At the r2SCAN+rVV10 level, cubic SrGe2S5 (Fd-3m, no. 227) shows a calculated Kane energy at the minimum direct band gap of 0.00 eV.

Experiment gives TaB2 (P6/mmm) a volume of 8.93 Å³/atom (diffraction). At the DFT (PBE) level, hexagonal TaB2 shows a cell volume per atom of 9 Å3/atom.

According to r2SCAN+rVV10, trigonal Bi2CaBr2 (P-3m1, no. 164) has a formation energy per atom of -1.3 eV atom⁻¹.

At the LDA (VWN) level, tetragonal Al2CaSrO6 (P4/mmm, no. 123) (+0.75% strain applied along the [001] axis) shows a calculated energy gap of 0.0 eV.